Calculated properties

- Cs2CdTe2 (Ibam): r2SCAN+rVV10 bulk modulus 17 GPa
- Na4CeHo3S8 (R-3m): r2SCAN meta-GGA energy above hull 8 meV/atom, density 4.44 g/cm³, net moment without the 4f moments of Ho 1 μB per formula unit
- Pd8SbAs2 (No. 12): r2SCAN meta-GGA states at the Fermi level 0.36 per eV per atom
- SbOSe (No. 5): r2SCAN+rVV10 electron mass within layers 0.47 m_e, electron density of states mass 0.83 m_e, effective density of conduction states at 300 K 1.9e+19 per cm³, distance to the next conduction band 0.62 eV, hole mass 0.70 m_e, hole mass within layers 0.91 m_e
- Sn5SbTe4 (I4/mmm): r2SCAN+rVV10 states at Fermi level with spin-orbit coupling 0.25 per eV per atom
- Zr2FeIr (Fm-3m): r2SCAN + SOC spin magnetisation 0.18 T
- C12H16CaK2N12O16 (C2/m): r2SCAN+rVV10 energy above hull 6 meV/atom, cohesive energy 4.97 eV/atom, density 2.02 g/cm³
- Rh4Hf3Ge2Si2 (No. 71): r2SCAN meta-GGA field gradient Vzz (Si) 1.65 ×10²¹ V/m², field gradient's asymmetry (Si) 0.78
- PuPt2In7 (I4/mmm): r2SCAN meta-GGA electrons per atom (filled shells, In 5s) 1.1, band centre from the Fermi level (filled shells, In 5s) -5.45 eV, electrons per atom (filled shells, In 5p) 1.8, band centre from the Fermi level (filled shells, In 5p) -3.18 eV
- Sr7SnB6O18 (No. 148): r2SCAN meta-GGA highest mode slope 2.6 cm-1/GPa, highest mode Gruneisen parameter 0.13, bulk modulus 67 GPa
- Zn2BaAs2 (No. 123): HSE06 hybrid DFT calculated band gap 0.00 eV; vs observed: Zn2BaAs2 (tetragonal ThCr2Si2-type (beta), I4/mmm): band gap = 0.23 eV (ceramic, four-probe dc conductivity)
- Sn2Ag5Mg2 (No. 38): r2SCAN meta-GGA states at the Fermi level 0.32 per eV per atom